Computed values

Within r2SCAN+rVV10 with HSE06 band edges, Pnma Ni2Si(001) on P63/mmc LiNbO2(0001) (remark: this method failed a lab check: a barrier's change between two metals on one substrate) is found to have an electron barrier of 2.15 eV and a hole barrier of 0.208 eV.
Sn₂Pd₂ScLa in P-3m1, no. 164 was studied in r²SCAN, where its interband ε2 (3 eV) equals 9.4 and its interband ε2 (5 eV) equals 9.9.
Within r²SCAN, Sc₃NaCs₂F₁₂ in R-3m, no. 166 is found to have a distance to the next valence band of 0.00 eV.
Within r2SCAN with HSE06 band edges, a F vacancy (V(F)) in PbBaF₆ in R-3, no. 148 (defect formation energy minimized over growth conditions) is found to have a formation energy with Fermi level at valence band top (charge +1) of -2.09 eV, a formation energy with Fermi level at valence band top (charge 0) of 1.66 eV and a formation energy with Fermi level at valence band top (charge -1) of 5.63 eV.
Within r²SCAN, Y3NS2 in P-3m1 is found to have a states at the Fermi level per eV per atom of its element (Y 4d) of 0.54, a states at the Fermi level per eV per atom of its element (N 2p) of 0.097 and a states at the Fermi level per eV per atom of its element (S 3p) of 0.073.
tetradymite-type Hf₂PTe₂ in R-3m, no. 166 was studied in r2SCAN+rVV10, where its wavelength (dip in reflectance) equals 720 nm and its reflectance (dip in reflectance) equals 29 %.
Within r²SCAN, MoB₂O₆ in Ibam, no. 72 is found to have an elastic constant (C44) of 19.5 GPa, an elastic constant (C55) of 16.3 GPa and an elastic constant (C66) of 28.6 GPa.
GaZnAg₂Cu in Imm2, no. 44 was studied in r²SCAN, where its colour CIELAB (L*) equals 85, its colour CIELAB (a*) equals 4, its colour CIELAB (b*) equals 1 and its colour CIELAB (C*) equals 4.
Sr₂BaNa₃Sb₃ in Amm2, no. 38 was studied in r2SCAN+rVV10, where its vibrational free energy (50 K) equals 20 meV/atom, its vibrational free energy (100 K) equals 14 meV/atom, its vibrational free energy (200 K) equals -13 meV/atom, its vibrational free energy (298 K) equals -52 meV/atom, its vibrational free energy (600 K) equals -215 meV/atom and its vibrational free energy (1000 K) equals -491 meV/atom.
Within r²SCAN, CrAg₃O₄F in P-43m, no. 215 (remark: signs depend on the cell's orientation) is found to have a Pockels coefficient (r41) of -3.23 pm/V.
GaYN₂ in Pna2₁, no. 33 was studied in r²SCAN, where its bulk modulus equals 145 GPa.
TiFeNaS₃ in P2₁/m, no. 11 was studied in r²SCAN, where its energy above hull equals 10 meV/atom, its cohesive energy equals 4.46 eV/atom and its density equals 3.25 g/cm³.
Within PBEsol, Hf₂LaBaO₅ in P4/mmm, no. 123 is found to have an elastic constant C33 of 210.8 GPa, an elastic constant C44 of 66.11 GPa, a Poisson's ratio (Hill average) of 0.261, a longitudinal speed of sound in a polycrystal of 5.491 km/s, a transverse speed of sound in a polycrystal of 3.124 km/s and an elastic Debye temperature of 421.5 K.
Within TASK, NbTaMg₄N₆ in C2, no. 5 is found to have a mean electron mass of 0.45 electron masses.
Within PBEsol, WNbC₂ in Pmm2, no. 25 (1/1 superlattice) is found to have a volume of 10.8 Å³ per atom.
Within r2SCAN+rVV10, tetragonal CuGaSe₂(110)/B3 BeTe(110) is found to have a work of separation of 1.16 J/m², a shortest distance across of 2.21 Å and an interface dipole of 0.0608 eV.
Pt₃Y₃Si₂ in Pnma, no. 62 was studied in r²SCAN, where its mean Bader charge (Y) equals 1.75 e, its mean Bader charge (Pt) equals -1.97 e and its mean Bader charge (Si) equals 0.33 e.
MoW₃Te₂Se₆ in P-6m2, no. 187 (at T = 600 K) was studied in r2SCAN+rVV10, where its lattice thermal conductivity within one 100 nm grain (a) equals 12 W/(m K), its lattice thermal conductivity within one 100 nm grain (b) equals 12 W/(m K) and its lattice thermal conductivity within one 100 nm grain (c) equals 0.40 W/(m K).
Within r²SCAN, PtRh in P4/mmm, no. 123 is found to have a states at the Fermi level of 1.69 per eV per atom.
InSn₂Au in P4/mmm, no. 123 was studied in HSE06, where its density of states within about 0.2 eV of the Fermi level equals 0.342 states/eV per atom and its mean Fermi velocity equals 12.28 10⁵ m/s.
Within HSE06, the Al 2p3/2 XPS peak of ordered In₀.₂₅Al₀.₇₅As in P-43m, no. 215 is found to have a binding energy from the valence band top of 72.77 eV.
Si on the Al site (Si(Al)) in Al₂SrSb₂O₇ in R32, no. 155 (defect formation energy minimized over growth conditions) was studied in r2SCAN with HSE06 band edges, where its formation energy with Fermi level at valence band top (charge +1) equals -1.89 eV and its formation energy with Fermi level at valence band top (charge -1) equals 5.65 eV.
V on Ge's site in Bi12GeO20 in I23 was studied in r2SCAN with HSE06 band edges (remark: further charges may be stable), where its transition level above valence band (+1/0) equals 3.04 eV.
Within vdW-DF2, ferruccite (NaBF4) in Cmcm is found to have an energy of formation of -3.12 eV per atom. Measurements on it find a formation enthalpy of -1843 kJ/mol, or -3.184 eV/atom (298 K, reaction calorimetry).
Within r2SCAN+rVV10, ThIBr in P3m1 is found to have a cohesive energy of 4.52 eV/atom, a density of 7.46 g/cm³ and a formation energy with spin-orbit coupling of -1.413 eV/atom.
Within HSE06+SOC, Zn0.875Cd0.125Se0.0625Te0.9375/Hg0.6875Zn0.3125S0.4375Te0.5625 on GaSb(001) is found to have an electron barrier from the first layer into the second of -1.414 eV, a hole barrier from the first layer into the second of 0.050 eV, a calculated first layer's gap of 1.775 eV and a calculated second layer's gap of 0.412 eV.
Within r²SCAN, the palladium–zirconium anti-site defect pair in MoSi2-type PdZr₂ (charge: 0) is found to have an energy to exchange two nearby atoms of 2.12 eV.
Within r²SCAN, In₅Zn₂Sc₄ in P2/m, no. 10 is found to have a net moment of 0.04 μB per atom.
Sc₆CuSe₅ in C2/m, no. 12 was studied in r²SCAN, where its volume equals 20.3 Å³ per atom.
glassy B₀.₅N₀.₅:H (8 at.% H, density 2.595 g/cm³) was studied in r2SCAN+rVV10 (remark: a learned potential made the glass), where its harmonic heat capacity (100 K) equals 0.138 J/(g K), its harmonic heat capacity (150 K) equals 0.305 J/(g K), its harmonic heat capacity (200 K) equals 0.493 J/(g K), its harmonic heat capacity (250 K) equals 0.681 J/(g K), its harmonic heat capacity (300 K) equals 0.858 J/(g K) and its harmonic heat capacity (400 K) equals 1.16 J/(g K).
GeWO4 in P213 (temperature: 600, bands: hse06, carriers: holes, doping: 19) was studied in strained cells' levels (r2SCAN, without spin-orbit coupling), where its holes' deformation potential equals 1.4 eV.
Within r²SCAN, the 119Sn Mössbauer parameters of Sn₄PtRh₂ in R-3m, no. 166 is found to have a mean isomer shift against CaSnO3 or SnO2 of 1.81 mm/s.